First-principles data

Compound; Space group; experimental value; Functional; Remark; Result
trigonal In7Mg12La2; P-3; -; r²SCAN; -; "La 5d contribution to N(EF) in states per eV per La atom 0.67; La 4f contribution to N(EF) in states per eV per La atom 0.13; In 5s contribution to N(EF) in states per eV per In atom 0.036; In 5p contribution to N(EF) in states per eV per In atom 0.72"
trigonal PdFrAtO6; P312; -; r²SCAN; -; "Vzz(Fr) -37.4 ×10²¹ V/m²; EFG asymmetry parameter η at the Fr site 0.00; Vzz(At) 14.6 ×10²¹ V/m²; EFG asymmetry parameter η at the At site 0.00; Vzz(O) -15.1 ×10²¹ V/m²; EFG asymmetry parameter η at the O site 0.61"
tetragonal AlNaSe2; I-42d; AlNaSe2 (C2/c): volume = 24.88 Å³/atom (diffraction); PBEsol; -; mean atomic volume 25.8 Å³ per atom
tetragonal Ga2AuAgLa; P4/nmm; -; HSE06; -; electronic DOS in a window of about ±0.2 eV centered on the Fermi energy 0.470 states/eV per atom
monoclinic cesium tetrafluoroarsenite (CsAsF4); P21; -; r²SCAN; -; "vibrational free energy at 50 K 40 meV per atom; vibrational free energy at 100 K 34 meV per atom; vibrational free energy at 200 K 11 meV per atom; vibrational free energy at 298 K -21 meV per atom; vibrational free energy at 600 K -161 meV per atom; vibrational free energy at 1000 K -403 meV per atom"
Ta3W; Cmcm; -; HSE06; -; mean atomic volume 17.4 Å³ per atom
monoclinic C14H15NO2S2; P21; -; r2SCAN+rVV10; -; "energy above the convex hull 241 meV per atom; cohesive energy 4.77 eV atom⁻¹; mass density 1.42 g cm⁻³"
Sr2Pd3Zn4Al; P-4m2; -; r²SCAN; -; "reflectance (λ = 450 nm) 57 %; reflectance (λ = 550 nm) 68 %; reflectance (λ = 633 nm) 70 %; reflectance (λ = 650 nm) 71 %"
Ta3WSe8; Cm; -; HSE06; -; highest Ta on-site moment magnitude within atom-centered spheres 0.27 Bohr magnetons
hexagonal Mn3Sr5O12F; P63/m; -; r2SCAN+U; -; "centroid of the Sr-projected phonon DOS 132 cm⁻¹; centroid of the Mn-projected phonon DOS 369 cm⁻¹; centroid of the O-projected phonon DOS 408 cm⁻¹; centroid of the F-projected phonon DOS 219 cm⁻¹"
rhombohedral InRh3Ca2; R-3m; -; r²SCAN; -; "lightness in the CIE L*a*b* color space 85; a* -4; b* value 10; C* 11"
Na2Te2AsPO10; P1; -; r2SCAN-L; doubtful; hole effective mass (harmonic mean over directions) 1.315 mₑ
monoclinic TiRhMnSe4; Cm; -; r²SCAN; -; "ρλ along the worst axis 105 ×10⁻¹⁶ Ω m²; spin polarization of the current -56 %"
DyH2 (111) grown on NbIr3 (111); -; -; r2SCAN+rVV10; -; "work per unit area to separate the interface into two free surfaces 3.01 J m⁻²; d_min (film–substrate) 1.71 Å; work function of DyH2 minus that of NbIr3 -2.31 eV"
orthorhombic Ag4Sr3Si4; Immm; -; r²SCAN; -; "average Bader volume per Sr atom 19.3 Å3; average Bader volume per Ag atom 24.0 Å3; average Bader volume per Si atom 24.2 Å3"
hexagonal Ca3Mn(SO4)2(OH)6·3H2O; P63/mmc; -; r2SCAN+U; -; "Vzz(Ca) -2.39 ×10²¹ V/m²; EFG asymmetry parameter η at the Ca site 0.39; abs(CQ) for Ca 2.36 MHz; position of the highest-frequency peak in the calcium NQR spectrum 0.497 MHz; Vzz(Mn) -0.159 ×10²¹ V/m²; EFG asymmetry parameter η at the Mn site 0.00"